| formula | space group | system | theory | remark | result | experimental value |
|---|---|---|---|---|---|---|
| niobium oxytrichloride | P-42₁m, No. 113 | - | HSE | - | calculated smallest direct gap 4.14 eV; calculated E_gap with SO coupling 4.05 eV | - |
| LaYO3 | Ibca | (111) surface, ending in 2 O over O, from the bulk band edges | HSE | - | surface electron affinity χ 1.0 eV | - |
| KSrCO₃F | P-6m2, No. 187 | (0001) in-plane biaxial strain of -3%, no out-of-plane cell relaxation | HSE06@PBE | - | calculated direct gap E_g,dir 6.100 eV | unstrained KSrCO3F (P-6m2): optical gap = 6.36 eV (single crystal, UV transmission cut-off wavelength) |
| Sc3ZrN3 | I-43m | - | r²SCAN | - | average volume per atom 13 Å3/atom | - |
| Pb2CdO2I2 | C2/m | - | DFT-LDA | without LO-TO splitting | highest Γ-point phonon frequency 433 cm^-1 | - |
| GaNbVO₆ | P4₂nm, No. 102 | - | r2SCAN+U | - | separation of the two highest valence bands in the VBM spin channel 0.00 eV | - |
| LaMnAl₁₁O₁₉ | P6₃mc, No. 186 | - | r2SCAN+U | - | abs(C_Q) for Mn 1.23 MHz; highest nuclear quadrupole resonance frequency of manganese 0.368 MHz | - |
| Fe₂CoPt₄Cu | P4mm, No. 99 | - | r²SCAN | - | incompressibility 220 GPa | - |
| Li2La2Ge3 | Cmcm | - | r²SCAN | - | magnetic moment per atom 0.0 μB/atom | - |
| YZrFe₆B₄ | Pmmm, No. 47 | - | r²SCAN | - | shear modulus G 103 GPa; modulus of elasticity 261 GPa | - |
| Cs₂SrYbSb₂ | P-4m2, No. 115 | - | r2SCAN+rVV10 | - | electron effective mass 0.34 m_0 | - |
| Na₃AgNp₂Te₆ | C2/m, No. 12 | - | r2SCAN+rVV10 | - | electron density-of-states effective mass 12 m_0; effective density of states for electrons at room temperature 1.1e+21 per cm³; energy distance to the next-lowest conduction band with the same spin orientation 0.01 eV; hole mass 3.8 m_0; valence band DOS mass 8.3 m_0; effective density of states in the valence band at room temperature 6e+20 per cm³ | - |
| perovskite TlCrO₃ | - | - | r2SCAN+U+rVV10 | - | average volume per atom 11 Å3/atom | - |
| Sr2Ca2Bi2Se | I4/mmm | holes | HSE06 with spin–orbit coupling | - | S (600 K, doping 1e+18 cm⁻³) 443 uV/K; S (600 K, doping 1e+19 cm⁻³) 266 uV/K; S (600 K, doping 1e+20 cm⁻³) 126 uV/K | - |
| Ta₅Mo₂ | I4/mmm, No. 139 | (101) surface, thickness t = 9.6 Å | r²SCAN | - | calculated bandgap energy 0.0 eV | - |
| Ag₂BaGeS₄ (001) (I-42m)/BaSnO₃ (100) (Pm-3m) interface | - | - | r2SCAN+rVV10 | - | work of interfacial separation 0.810 J/m²; shortest interfacial contact distance 2.33 Å; interface dipole potential step ΔV 1.31 eV | - |